With HISS, we obtain for ordered Mg0.5Hg0.5PbAs1.5P0.5 (space group P1) (using the MgHgSn2As3P cell parameters) a calculated smallest direct gap of 0.298 eV.
With r2SCAN with HSE06 band edges, we obtain for C on O's site in calcite-type InBO3 (space group R-3c) (remark: further charges may be stable) a transition level above valence band (0/-1) of 3.04 eV and a transition level below conduction band (0/-1) of 1.67 eV.
Experiment gives ScFe2 (Fd-3m) a volume of 14.53 Å³/atom (diffraction). With r2SCAN meta-GGA, we obtain for cubic Laves phase ScFe2 a volume of 15 Å³/atom.
With HSE06 hybrid DFT, we obtain for Cs2AuCuTeSe (space group C2/m) (2 + 2 superlattice) an energy of formation of -0.8 eV/atom.
With HSE06 hybrid DFT, we obtain for NbIrSn (space group F-43m) (under biaxial strain of +0.8% in the (001) plane) a calculated band gap of 1.3 eV.
Calculations on Rb4SrCd3F12 (space group Im-3m) with r2SCAN meta-GGA yield an electron density of states mass of 0.52 m_e, an effective density of conduction states at 300 K of 9.3e+18 per cm³, a distance to the next conduction band of 2.64 eV, a hole mass of 1.2 m_e, a hole density of states mass of 1.1 m_e and an effective density of valence states at 300 K of 3e+19 per cm³.
With r2SCAN meta-GGA, we obtain for the (20-23) TaWAs2 surface (space group P-6m2) a surface energy of 1.7 J/m2.
With HSEsol, we obtain for In2HfS3 (space group P21/m) a calculated least direct gap of 0.66 eV, a density of 5.78 g/cm³ and an energy above competing phases of 46 meV/atom.
With DFT-LDA, we obtain for CoAg2CuIn2 (space group P3m1) a net moment of 0.2 μB/atom.
Calculations on Hf2ZrNi9 (space group P4/mmm) with r2SCAN meta-GGA yield a volume of 13 Å³/atom.
With r2SCAN meta-GGA, we obtain for MnPt9Zn2 (space group P4/mmm) a states at Fermi level with spin-orbit coupling of 0.78 per eV per atom and a cohesive energy with spin-orbit coupling of 4.77 eV/atom.
Calculations on a bilayer with MgI2 on top of HfS2 with r2SCAN+rVV10 with HSE06 band edges yield an electron barrier from the lower sheet into the upper of 2.36 eV.
Calculations on LaCuMgS3 (space group P21/m) with r2SCAN shifted to the HSE06 gap yield a refractive index at 589 nm (at 50° from c) of 2.66, a refractive index at 589 nm (along b) of 2.79 and a refractive index at 589 nm (at 36° from a) of 2.86.
With HSE06 hybrid DFT, we obtain for interstitial Ru in monoclinic As2Se3 (space group P21/c) a zero phonon line (electron capture at charge +2) of 1.10 eV, a relaxation energy (electron capture at charge +2) of 0.20 eV, a mean phonon energy (electron capture at charge +2) of 12 meV, a lower bound on the Huang Rhys factor (electron capture at charge +2) of 16.1, a classical barrier to nonradiative capture (electron capture at charge +2) of 1.03 eV and an emission peak if radiative (electron capture at charge +2) of 0.90 eV.
With r2SCAN meta-GGA, we obtain for NaC2O3N2H3 (space group P21/m) (remark: without LO-TO splitting) a top optical phonon of 3258 cm-1.
Calculations on Hf2ZrGa3Al6 (space group Fmmm) with r2SCAN+SOC yield a density of states within about 0.4 eV of the Fermi level of 0.287 states/eV per atom.
Calculations on TiCrCo (space group Imma) with r2SCAN meta-GGA yield a nearest neighbours (Cr–Cr) of 2.30 Å, a nearest neighbours (Cr–Co) of 2.40 Å and a nearest neighbours (Ti–Co) of 2.74 Å.
With r2SCAN meta-GGA, we obtain for the 193Ir Mössbauer spectrum of Mg2Ta2FeCoIr2 (space group P-4m2) a mean isomer shift against Ir metal of 1.62 mm/s.
Calculations on a vacancy–La defect pair (V_{F}–La_{Ca}) in cubic CaF2 with HSE06 hybrid DFT yield a net spin moment (charge +1) of 1 μB, a net spin moment (charge 0) of 0 μB, a net spin moment (charge -1) of 1 μB and a net spin moment (charge -2) of 2 μB.
With r2SCAN meta-GGA, we obtain for Sc2Zr3Ru2 (space group C2/m) a reflectance (450 nm) of 51 %, a reflectance (550 nm) of 50 %, a reflectance (633 nm) of 53 % and a reflectance (650 nm) of 54 %.
Calculations on ScLaPt2Al2 (space group P-3m1) (at 8 GPa) with MACE-MPA-0 (machine-learned potential) yield a lowest optical phonon at the zone centre (negative if imaginary) of 73.35 cm⁻¹.
Calculations on C3H2F3N (space group P212121) with r2SCAN+rVV10 yield an electrons per atom (filled shells, C 2p) of 2.2, a band centre from the valence band top (filled shells, C 2p) of -3.88 eV, an electrons per atom (filled shells, H 1s) of 0.6, a band centre from the valence band top (filled shells, H 1s) of -4.21 eV, an electrons per atom (filled shells, N 2p) of 3.4 and a band centre from the valence band top (filled shells, N 2p) of -2.90 eV.
With r2SCAN+rVV10, we obtain for C8H10BLiO10 (space group P-1) a gap slope with pressure of -48.7 meV/GPa, a calculated gap slope with log volume of 0.57 eV, a calculated least direct gap slope with log volume of 0.67 eV and a hydrostatic bulk modulus of 11.8 GPa.
Calculations on Mg3BN3 (space group P63/m) (T = 300 K) with r2SCAN meta-GGA yield a frequency below which heat is carried in 100 nm grains (50%) of 149 cm-1 and a frequency below which heat is carried in 100 nm grains (90%) of 315 cm-1.